* monoclinic W2Mo3S3Se7 [Cm], free-standing 2D crystal, 1 layer: PET-OMAD-S+D3(BJ) (machine-learned potential) cleavage energy 0.9 J m⁻²
* CsCl-type RuSi [Pm-3m]: PBEsol mean atomic volume 12 Å3/atom
* auricupride (AuCu3), (111) surface plane, 6.6 Å film: PBE average nearest-neighbor distance 2.629 angstrom, slab thickness between the outermost nuclei 4.446 angstrom, minimum nearest-neighbour distance 2.604 angstrom
* rhombohedral bismuth iodide: r²SCAN+rVV10 calculated bandgap 2.7 eV [experiment: optical gap 1.68 eV (UV-Vis)]